First-principles data

GW (G0W0@r²SCAN) gives W2SeS3 (P-6m2) a theoretical direct gap Eg^dir of 1.52 eV, a quasiparticle residue at the top of the valence band of 0.76, a QP weight at the CBM of 0.76, a theoretical band gap with SOC of 1.27 eV and a theoretical direct band gap with SOC of 1.27 eV. HSE06 hybrid DFT gives Na2CuPS4 (I-4) a theoretical direct gap Eg^dir of 3.46 eV and a theoretical band gap with SOC of 3.37 eV. HSE06 hybrid DFT predicts that InGeTe3 (P-31m) has a theoretical direct gap Eg^dir of 1.30 eV, a theoretical band gap with SOC of 0.77 eV and a theoretical direct band gap with SOC of 1.00 eV. HSE06 hybrid DFT gives Sr2OBr2 (Ibam) a theoretical direct gap Eg^dir of 4.80 eV and a theoretical band gap with SOC of 4.78 eV. HSE06 hybrid DFT gives LaGdH2I4 (P-6m2) a theoretical direct gap Eg^dir of 3.76 eV and a theoretical band gap with SOC of 3.40 eV. HSE06 hybrid DFT gives francium yttrium sulfide (FrY5S8) (C2/m) a theoretical direct gap Eg^dir of 3.21 eV, a theoretical band gap with SOC of 3.06 eV and a theoretical direct band gap with SOC of 3.20 eV. HSE06 hybrid DFT predicts that Bi3SbTe6 (R3m) has a theoretical direct gap Eg^dir of 1.02 eV, a theoretical band gap with SOC of 0.10 eV, a ρ of 7.03 g/cm³ and an E_compound − E_competing phases of 2 meV atom⁻¹. r2SCAN meta-GGA predicts that the Zr-Ni-Os-Bi compound Zr2NiOsBi2 (I-42d) has a theoretical direct gap Eg^dir of 0.83 eV and a theoretical band gap with SOC of 0.52 eV. HSE06 hybrid DFT gives Ba2Mg2As2S (R-3m) a theoretical direct gap Eg^dir of 2.36 eV. r2SCAN meta-GGA predicts that lithium calcium neptunium oxide (LiCa2NpO6) (R3) has a theoretical direct gap Eg^dir of 1.36 eV and a theoretical band gap with SOC of 1.08 eV. HSE06 hybrid DFT predicts that RhSbP (P21/c) has a theoretical direct gap Eg^dir of 0.84 eV, a theoretical band gap with SOC of 0.71 eV and a theoretical direct band gap with SOC of 0.76 eV. When Na2O2 (P-62m) is measured, the density is 2.6 g/cm³ (hexagonal). r²SCAN0 gives sodium oxide (Na2O2) (P-62m) a theoretical direct gap Eg^dir of 5.68 eV, a ρ of 2.73 g/cm³ and an E_compound − E_competing phases of -85 meV atom⁻¹. HSE06 hybrid DFT predicts that rubidium aluminum fluoride (RbAlF4) (P4/mbm) has a theoretical direct gap Eg^dir of 9.66 eV and a theoretical band gap with SOC of 9.52 eV. HSE06 hybrid DFT predicts that C8H6N4O2 (P21/c) has a theoretical direct gap Eg^dir of 4.41 eV and a theoretical band gap with SOC of 4.15 eV. HSE06 hybrid DFT predicts that cubic perovskite CsPbF3 has a theoretical direct gap Eg^dir of 3.71 eV. HSE06 hybrid DFT predicts that promethium technetium oxide (Pm6TcO12) (R-3) (remark: 4f levels left out) has a theoretical direct gap Eg^dir of 1.63 eV. r²SCAN+U+rVV10 gives iron vanadium bromide (Fe2VBr8) (C2/m) a theoretical direct gap Eg^dir of 1.11 eV. As measured, BiOI (P4/nmm) has a smallest direct gap of 1.94 eV (298 K, optical absorption). G0W0@r²SCAN gives matlockite-type BiOI (using the r2SCAN-rVV10 relaxed structure) a theoretical direct gap Eg^dir of 3.06 eV. r²SCAN+rVV10 predicts that mercury cadmium sulfide (HgCdS2) (P3m1) has a theoretical direct gap Eg^dir of 0.55 eV and a theoretical band gap with SOC of 0.52 eV. HSE06 hybrid DFT predicts that K3Ti2Cl9 (Cmc21) has a theoretical direct gap Eg^dir of 2.51 eV. HSE06 hybrid DFT gives Al3BP4 (P-43m) a theoretical direct gap Eg^dir of 1.97 eV. HSE06 hybrid DFT predicts that beryllium platinum telluride (Be5PtTe6) (P-4m2) has a theoretical direct gap Eg^dir of 2.19 eV. Experimentally, WSb2O6 (P-1) has a band gap of 2.42 eV (nanostructure, UV-vis absorption edge of a suspension) and a band gap of 2.38 eV (nanostructure, UV-vis absorption edge of a suspension). HSE06 hybrid DFT gives WSb2O6 (Aea2) a theoretical direct gap Eg^dir of 2.69 eV, a theoretical band gap with SOC of 2.63 eV and a theoretical direct band gap with SOC of 2.68 eV. HSE06 hybrid DFT predicts that Cu2CdSnTe3S (Cm) has a theoretical direct gap Eg^dir of 0.73 eV. HSE06 hybrid DFT predicts that lithium manganese tungsten oxide (Li4MnW3O12) (P2) has a theoretical direct gap Eg^dir of 2.97 eV and a theoretical band gap with SOC of 2.77 eV. HSE06 hybrid DFT predicts that Li2GeBr4 (Fdd2) has a theoretical direct gap Eg^dir of 3.65 eV and a theoretical band gap with SOC of 3.17 eV. HSE06 hybrid DFT predicts that RbPbSmBr6 (P-31c) (remark: 4f levels left out) has a theoretical direct gap Eg^dir of 5.02 eV. HSE06 hybrid DFT gives Ag2MgSiS4 (I-42m) a theoretical direct gap Eg^dir of 2.73 eV. HSE06 hybrid DFT predicts that tetragonal tungsten bronze K2CeNb5O15 has a theoretical direct gap Eg^dir of 2.04 eV. In experiments on ZnSnO3 (R-3), the band gap is 3.7 eV (powder, optical absorption). r2SCAN meta-GGA gives zinc tin oxide (ZnSnO3) (R-3c) a theoretical direct gap Eg^dir of 2.02 eV and a theoretical band gap with SOC of 2.00 eV. HSE06 hybrid DFT gives RbAgHfTe3 (P21/m) a theoretical direct gap Eg^dir of 0.87 eV, a theoretical band gap with SOC of 0.69 eV, a ρ of 6.30 g/cm³ and an E_compound − E_competing phases of -6 meV atom⁻¹. HSE06 hybrid DFT predicts that strontium tin iridium oxide (SrSnIr2O6) (C2/m) has a theoretical direct gap Eg^dir of 3.21 eV, a ρ of 7.80 g/cm³ and an E_compound − E_competing phases of 52 meV atom⁻¹.